Computed values

formula  space group  system  functional  remark  highest phonon wavenumber at q = 0 (without LO–TO splitting) [cm-1]  expt.
C54-titanium disilicide  -  uniaxially strained by +2.4% along [100], zero transverse strain  HSEsol  without LO-TO splitting  447  -
Cs2Rb2NiPdSe4  #25  -  PET-OMat-S (machine-learned potential)  without LO-TO splitting  245  -
Sc3Zn  #139  -  PBEsol  without LO-TO splitting  274  -
Ca2ThS4  #65  uniaxially strained by -4.5% along [001], zero transverse strain  r2SCAN  without LO-TO splitting  294  -
Cs5Nb2S4Br9  #71  -  r2SCAN+rVV10  without LO-TO splitting  589  -
Ba2CoReO6  Fm-3m  -  r2SCAN+U  without LO-TO splitting  767  -
Bi2GeS4  #62  -  r2SCAN+rVV10  without LO-TO splitting  315  -
Ti2MoGe2  #127  -  PBEsol  without LO-TO splitting  341  -
AgLiCdO2  C2/m  -  MACE-MPA-0+D3(BJ) (machine-learned potential)  without LO-TO splitting  566  -
V2Sn  #139  -2% (100) biaxial strain  HSE06  without LO-TO splitting  294  -
Ag2Ge3  #194  -  r2SCAN  doubtful: it relaxed to a cell whose proportions differ from the given one's by over 8%; without LO-TO splitting  214  -
SrScAgS3  #63  -  PBEsol  without LO-TO splitting  315  -
delafossite copper aluminum dioxide  #166  uniaxial strain ε = +2% along [0001]  r2SCAN  without LO-TO splitting  744  unstrained CuAlO2 (delafossite 3R, R-3m): highest zone-centre phonon = 773 cm⁻¹ (powder, 300 K, Raman spectroscopy)
MgSbO2F  #11  -  r2SCAN+rVV10  without LO-TO splitting  689  -
BCl3  P63/m  at 1 GPa  HSE06+D3  without LO-TO splitting  954  -
InAlP2  I-42d  +3% biaxial strain in the (001) plane, other dimensions held  PET-OMat-S (machine-learned potential)  without LO-TO splitting  390  -
Sn5Se4Te  #71  -  PBEsol  without LO-TO splitting  146  -
silicon(IV) oxide  #5  (010) in-plane biaxial strain of -2.4%, no out-of-plane cell relaxation  PBEsol  without LO-TO splitting  1198  unstrained SiO2 (rutile (stishovite), P42/mnm): highest zone-centre phonon = 967 cm⁻¹ (Raman scattering)
HfCoNiSi2  I-4m2  -  PBEsol  without LO-TO splitting  510  -
Rb3V5O14  #157  -  r2SCAN  without LO-TO splitting  1016  -
Cs2PdF3Cl  #38  -  r2SCAN+D3(BJ)-ATM  without LO-TO splitting  503  -
Hf2VAu  #123  -  HSE12s  without LO-TO splitting  260  -
LuZn3Hf3F21  #90  -  PBE0  without LO-TO splitting  663  -
MgBeS2  #122  -  r2SCAN  without LO-TO splitting  538  -
MgZn4Se5  #82  -  r2SCAN  without LO-TO splitting  290  -
GeSi7  #215  -  r2SCAN  without LO-TO splitting  507  -
IrPdCuGa  #216  +1% (001) biaxial strain  PET-MAD-S 1.6 (machine-learned potential)  without LO-TO splitting  217  -
Sn2ZrSe6  #148  -2.4% (0001) biaxial strain  r2SCAN+D3(BJ)  without LO-TO splitting  266  -
copper cadmium germanium sulfide  #121  -  LDA  without LO-TO splitting  375  Cu2CdGeS4 (Pmn21): highest zone-centre phonon = 388 cm⁻¹ (powder, 295 K, micro-Raman)
Sc2HfCu  #123  uniaxial strain ε = +0.5% along [001]  BEEF-vdW  without LO-TO splitting  178  -
warwickite MgScO(BO3)  -  -  r2SCAN  without LO-TO splitting  1375  -
Ge3SiS8  #9  -  r2SCAN+rVV10  without LO-TO splitting  553  -